{"compound": "Ni5CuIn2", "space_group": "Pbam", "method": "DFT-r2SCAN", "D(E_F) [per eV per atom]": 0.63}
{"compound": "CuAlSeS(110) surface", "space_group": "Cc, no. 9", "system": "Cu-terminated, with Se beneath, from the bulk band edges", "method": "DFT-r2SCAN", "valence band maximum below the vacuum level [eV]": 5.25}
{"compound": "RbInH2", "space_group": "Cmcm", "method": "DFT-r2SCAN", "1s-projected electron count per H site in the occupied bands": 1.2, "occupied H 1s band center relative to the valence band maximum [eV]": -3.83}
{"compound": "CsTa3O6(SeO3)2", "space_group": "P-3m1, no. 164", "system": "vacancy on the Ta sublattice (VTa), Wyckoff position 2d (1/3, 2/3, 0.3), most favorable growth conditions for the defect", "method": "r²SCAN with HSE06 band edges", "formation energy (charge 0, Fermi level at VBM) [eV]": 5.90, "formation energy (charge -1, Fermi level at VBM) [eV]": 8.06, "formation energy (charge -3, Fermi level at VBM) [eV]": 11.48, "formation energy (charge -4, Fermi level at VBM) [eV]": 13.38, "formation energy (charge -5, Fermi level at VBM) [eV]": 14.30}
{"compound": "Cs2LiTi3F12 (cesium lithium titanium fluoride)", "space_group": "R-3m, no. 166", "method": "r²SCAN+U", "volume magnetization μ_0M [T]": 0.12}
{"compound": "ordered Ga0.5Al0.5N", "space_group": "Pmc2_1, no. 26", "method": "DFT-r2SCAN", "theoretical E_g [eV]": 3.56}
{"compound": "LiCdBeGaO4", "space_group": "Pc, no. 7", "method": "DFT-r2SCAN", "theoretical E_g [eV]": 2.85}
{"compound": "As2TeS2", "space_group": "C2, no. 5", "method": "r²SCAN+rVV10", "total magnetic moment per atom [μB/atom]": 0.00}
{"compound": "LaCuAsF", "space_group": "P4/nmm, no. 129", "method": "DFT-r2SCAN", "elastic stiffness C11 [GPa]": 194, "elastic stiffness C12 [GPa]": 52.2, "elastic stiffness C13 [GPa]": 76.9, "elastic stiffness C33 [GPa]": 133, "elastic stiffness C44 [GPa]": 60.9, "elastic stiffness C66 [GPa]": 49.7}
{"compound": "Na3BiO4", "space_group": "P2/c", "method": "DFT-r2SCAN", "V/N [Å³/atom]": 12.9, "experimental value": "volume = 13.08 Å³/atom (diffraction)"}
{"compound": "MoFe2Pt intermetallic", "space_group": "I-4m2, no. 119", "method": "DFT-r2SCAN", "average interband ε₂ between 800 and 2500 nm": 45}
{"compound": "Ba3In2 intermetallic", "space_group": "C2/c, no. 15", "method": "DFT-r2SCAN", "real part of the dielectric function at 633 nm": -0.30, "Im(ε) at 633 nm": 11}
{"compound": "YSiTe3", "space_group": "P-31m, no. 162", "system": "evaluated at temperature T = 600 K", "method": "r²SCAN+rVV10", "phonon frequency at which cumulative κ_lat reaches 50% of the total [cm^-1]": 32, "phonon frequency at which cumulative κ_lat reaches 90% of the total [cm^-1]": 66}
{"compound": "NpPd2Si2 (neptunium palladium silicide)", "space_group": "I4/mmm, no. 139", "system": "(101) surface, Pd-terminated, with Si beneath", "method": "DFT-r2SCAN", "electron work function [eV]": 4.82}
{"compound": "Ba2Gd2Si4O13", "space_group": "C2/c, no. 15", "method": "DFT-r2SCAN", "mean Ba on-site force constant [N/m]": 99, "mean Gd on-site force constant [N/m]": 230, "mean Si on-site force constant [N/m]": 733, "mean O on-site force constant [N/m]": 293}
{"compound": "B20 RhSi", "space_group": "P2_13, no. 198", "system": "p-type conduction", "method": "r²SCAN + SOC", "remark": "The undoped crystal's own electrons and holes change the coefficient by 10 μV/K or more up to 10²¹ per cm³ at 300 K, up to 10²¹ at 600 K and up to 10²¹ at 900 K, and the second set's often at heavier doping and lower temperature too. Those values hang on the overlap, and on giving electrons and holes the same relaxation time. HSE06 gives these bands no gap", "peak thermoelectric power factor per relaxation time at 300 K [×10¹⁰ W/(m K² s)]": 6.9, "peak thermoelectric power factor per relaxation time at 600 K [×10¹⁰ W/(m K² s)]": 19, "peak thermoelectric power factor per relaxation time at 900 K [×10¹⁰ W/(m K² s)]": 25}
{"compound": "FeCoRh4Ga2 intermetallic", "space_group": "P4/mmm, no. 123", "method": "DFT-r2SCAN", "K_0 [GPa]": 219}
{"compound": "Mg7Sc intermetallic", "space_group": "I4/mmm, no. 139", "system": "neutral antisite Sc on the Mg sublattice (ScMg) (next to 10 Mg and 2 Sc), 72 atoms per supercell", "method": "vdW-DF2", "DOS within ~0.4 eV of E_F [states/eV per atom]": 0.603}
{"compound": "La2PdTe (lanthanum palladium telluride)", "space_group": "Cmcm, no. 63", "method": "r²SCAN+rVV10", "K_0 [GPa]": 64}
{"compound": "SrMg2SnGe (strontium magnesium tin germanide)", "space_group": "P4/mmm, no. 123", "system": "(2,2) superlattice", "method": "DFT-r2SCAN", "DOS within ~0.4 eV of E_F [states/eV per atom]": 0.319}
{"compound": "Sc3In3Al2N8 (scandium indium aluminum nitride)", "space_group": "P2/m, no. 10", "method": "DFT-PBEsol", "elastic Debye temperature θ_D [K]": 669.2}
{"compound": "Cs8Au5H (cesium gold hydride)", "space_group": "I-4, no. 82", "method": "DFT-r2SCAN", "PDOS(E_F) of gold 5d orbitals per eV per atom of Au": 0.011, "PDOS(E_F) of hydrogen 1s orbitals per eV per atom of H": 0.13}
{"compound": "BaPt3Cu2", "space_group": "P6/mmm", "method": "DFT-HSE06", "lowest zone-center optical phonon frequency (negative if imaginary) [cm^-1]": 65.04}
{"compound": "Cr3B4 (chromium boride)", "space_group": "Immm, no. 71", "method": "DFT-PBE", "total magnetic moment per atom [μB/atom]": 0.00}
{"compound": "Fr2RbScCl6 (francium rubidium scandium chloride)", "space_group": "Fm-3m, no. 225", "method": "r²SCAN+rVV10", "E_hull [meV per atom]": 6, "ρ_calc [g/cc]": 3.87, "DFT+SOC formation energy [eV atom⁻¹]": -2.445}
{"compound": "K5CaTaP4", "space_group": "Cc", "method": "r²SCAN+rVV10", "closest Ta–P contact distance [Å]": 2.39, "closest Ca–P contact distance [Å]": 2.94, "closest K–P contact distance [Å]": 3.15}
{"compound": "VO(AsO4)", "space_group": "P-1", "method": "r²SCAN+rVV10", "ρ_calc [g/cc]": 4.14, "cohesive energy per atom [eV atom⁻¹]": 5.08}
{"compound": "LiIn(IO3)4", "space_group": "P-1, no. 2", "method": "DFT-HSE06", "ε_inf": 3.72, "real part of the refractive index": 1.93, "birefringence": 0.188, "below-gap reflectance": 0.101, "electronic polarizability α_e [Å³ per formula unit]": 30.2}
{"compound": "CoSbS", "space_group": "Pbca, no. 61", "method": "DFT-r2SCAN", "ρ_calc [g/cc]": 7.01, "formation energy with respect to competing phases [meV per atom]": -7, "cohesive energy per atom [eV atom⁻¹]": 3.78, "experimental value": "density = 7.1 g/cm³ (paracostibite, X-ray density from cell)"}
{"compound": "Ba4AuBi2As2 (barium gold bismuth arsenide)", "space_group": "C2/m, no. 12", "method": "r²SCAN+rVV10", "L* value": 70, "a* value": -1, "b*": -3, "C*": 3}
{"compound": "SrPd4O8 (strontium palladium oxide)", "space_group": "R-3m, no. 166", "method": "DFT-r2SCAN", "electron effective mass m_n* (density of states) [m0]": 13, "CB effective density of states at 300 K [cm^-3]": 1.2e+21, "splitting between the lowest CB and the next like-spin CB [eV]": 0.00, "effective mass of holes [m0]": 4.0, "density-of-states mass m_d* for holes [m0]": 6.5, "effective density of states at the valence band edge at 300 K [cm^-3]": 4.1e+20}
{"compound": "VOF3", "space_group": "P2_1/c, no. 14", "method": "r²SCAN+rVV10", "mean Bader atomic volume of vanadium [Å3]": 6.5, "mean Bader atomic volume of oxygen [Å3]": 15.9, "mean Bader atomic volume of fluorine [Å3]": 13.8}